First-principles data

compound & space group & case & method & remark & result & experiment \\
\hline
AgAuZn$_{2}$ & No. 225 & - & r2SCAN meta-GGA & - & mean atomic volume 15.5 Å^3/atom & volume = 15.60 Å³/atom (diffraction) \\
In7As6Sb & R3m & - & r2SCAN50+SOC & - & calculated electronic band gap 1.53 eV & - \\
Ta$_{7}$Mo & No. 65 & -0.8% (010) biaxial strain & r2SCAN meta-GGA & - & lowest optical phonon frequency at Γ (imaginary shown as negative) 96.00 cm⁻¹ & - \\
GaAl$_{2}$As$_{3}$ & No. 9 & $\mathrm{V_{Al}}$, 4a position with (x, y, z) = (0.5, 0.08, 0.5) & r2SCAN with HSE06 band edges & further charges may be stable & emission FWHM at 300 K for hole capture in charge state 0 0.35 eV & - \\